compound	space group	case	experiment	functional	remark	result
TiVH4	R-3m	-	-	DFT-PBEsol	-	atomic volume 6.5 Å³ per atom
CsMg4Bi3	P4/mmm	-	-	DFT (r2SCAN)	-	cell length a 4.834 angstrom; unit cell dimension c 11.62 angstrom
Cu5Al3	P3m1	-	-	rVV10	doubtful	electronic DOS in a window of about ±0.2 eV centered on the Fermi energy 0.346 states/eV per atom
HfCuGa	P63/mmc	(0001) face, Hf-terminated, with CuGa beneath and, on the other side, CuGa-terminated, with Hf beneath	-	DFT (r2SCAN)	-	γ_avg 1.93 J/m2; isotropic part of the mean tensile surface stress 0.5 N/m
TaWRh6	P4/mmm	-	-	DFT (r2SCAN)	-	heat of formation -0.45 eV per atom
Y2VO5	C2/c	-	-	r2SCAN+U	-	number of electrons in occupied 4d states per Y atom 1.1; VBM-referenced center of mass of the occupied Y 4d partial DOS -4.74 eV; number of electrons in occupied 3d states per V atom 3.0; VBM-referenced center of mass of the occupied V 3d partial DOS -4.35 eV; number of electrons in occupied 2p states per O atom 4.9; VBM-referenced center of mass of the occupied O 2p partial DOS -4.34 eV
Ag2GeP2	I-42d	holes in the valence band	-	HSE06 + spin-orbit coupling	-	Seebeck coefficient (1e+18 cm⁻³ doping, 300 K) 279 uV/K; Seebeck coefficient (1e+19 cm⁻³ doping, 300 K) 117 uV/K; Seebeck coefficient (1e+20 cm⁻³ doping, 300 K) 35 uV/K
trigonal barium disilicide	P-3m1	-	volume = 25.20 Å³/atom (diffraction)	OFR2	-	atomic volume 24.9 Å³ per atom
MnNi6	C2/m	-	-	SevenNet-l3i5 (machine-learned potential)	-	heat of formation -0.03 eV per atom
Co0.64Fe0.19B0.17 metallic glass	-	-	-	DFT (r2SCAN)	a learned potential made the glass; some cells are partly ordered; this method failed its lab check	κph at room temperature 0.97 W/m-K
Hf3NbN3	R3m	-	-	optB86b-vdW	-	electronic DOS in a window of about ±0.2 eV centered on the Fermi energy 0.452 states/eV per atom
3R-molybdenum diselenide	-	+1% uniaxial strain along [0001]	MoSe2 (3-layer polytype, R3m): optical gap = 1.51 eV (nanostructure, 2 layers, photoluminescence)	HSE06+D3	-	theoretical band gap 1.53 eV